DFT results

LiZr3In4 (space group P4/mmm)
functional: r2SCAN
DOS(EF): 0.49 per eV per atom

La₂ReO₅ (space group I4/m, No. 87)
functional: r2SCAN+rVV10
formation energy from the elements: -3.11 eV atom⁻¹

GeS (space group P3m1, No. 156), +2% biaxial strain in the (0001) plane, other dimensions held
functional: rev-vdW-DF2
lowest optical phonon frequency at Γ (imaginary shown as negative): 218.7 1/cm

NiRhIrPt (space group P4mm, No. 99)
functional: r2SCAN
formation energy from the elements: -0.04 eV atom⁻¹

CrRu₂MgZn (space group Pmmn, No. 59), +0.75% biaxial strain in the (100) plane
functional: SevenNet-0 (machine-learned potential)
ΔE vs. the undeformed cell: 1.162 meV per atom
average in-plane stress (σxx + σyy)/2 (tensile > 0): 1.651 GPa

PtAu8 (space group I4/mmm)
functional: PET-OMAD-S (machine-learned potential)
remark: without LO-TO splitting
highest-frequency Γ mode without LO–TO splitting: 137 1/cm

cubic BaFeO₃
functional: HSE06
net magnetic moment μ: 0.80 μB per atom
experimental value: saturation moment per atom = 0.7 μB (cubic perovskite, powder, in a saturating field, magnetisation)

MgGeS3 (space group C2/m)
functional: r2SCAN+rVV10
energy cost of exfoliation per unit area (ΔE_exf): 16.8 meV/Å^2
exfoliation energy per atom: 37 meV per atom
depth of the monolayer valence band maximum below the vacuum level: 6.80 eV
monolayer electron affinity χ: 4.60 eV
geometric thickness of one layer (without vdW radii): 8.01 Å

double perovskite NaBa₂IO₆
functional: r2SCAN
volume per atom: 14.5 Å³ per atom

Fe₂InI₈ (space group Cm, No. 8)
functional: r2SCAN+U+rVV10
occupation n_3d per Fe atom: 6.2
Fe 3d-band center vs. VBM (occupied states): -4.83 eV
occupation n_5s per In atom: 1.1
In 5s-band center vs. VBM (occupied states): -5.93 eV
occupation n_5p per In atom: 1.7
occupation n_5p per I atom: 5.3

Rb₄CdSi₂O₇ (space group P-1, No. 2)
functional: r2SCAN shifted to the HSE06 gap
optical absorption edge at 1 μm⁻¹ (direct transitions only): 4.96 eV
calculated E_onset − Eg: 1.07 eV
optical absorption edge at 10 μm⁻¹ (direct transitions only): 5.83 eV
direct optical absorption coefficient α at λ = 589 nm: 0.00 per μm
maximum theoretical PV efficiency for a 0.5-micrometer-thick absorber (direct absorption only): 0.0 %

Y3ONS2 (space group C2/m)
functional: r2SCAN
one-dimensional rms displacement of Y atoms at 0 K: 0.036 Å
one-dimensional rms displacement of O atoms at 0 K: 0.054 Å
one-dimensional rms displacement of N atoms at 0 K: 0.054 Å
one-dimensional rms displacement of S atoms at 0 K: 0.051 Å

CdTe (space group P6₄22, No. 181), Li dopant on a Cd site (Li_Cd), in the growth that favours it most
functional: r2SCAN+rVV10 with HSE06 band edges
formation energy at the VBM for charge state 0: 0.71 eV
formation energy at the VBM for charge state -1: 0.72 eV

K₂NbI₂Br₄ (space group C2/m, No. 12)
functional: r2SCAN+rVV10 shifted to the HSE06 gap
calculated E_onset − Eg: 0.12 eV
optical absorption edge at 10 μm⁻¹ (direct transitions only): 2.70 eV
direct optical absorption coefficient α at λ = 589 nm: 0.27 per μm
maximum theoretical PV efficiency for a 0.5-micrometer-thick absorber (direct absorption only): 13.5 %

LaAgTe₂ (space group P2/m, No. 10)
functional: r2SCAN+rVV10
Te 5s-band center vs. VBM (occupied states): -10.53 eV
occupation n_5p per Te atom: 4.6
Te 5p-band center vs. VBM (occupied states): -1.97 eV

hexagonal GaN, N diffusion via vacancies, ion charge: -3, path: the easiest
functional: r2SCAN on a learned potential's paths
migration barrier Em: 2.71 eV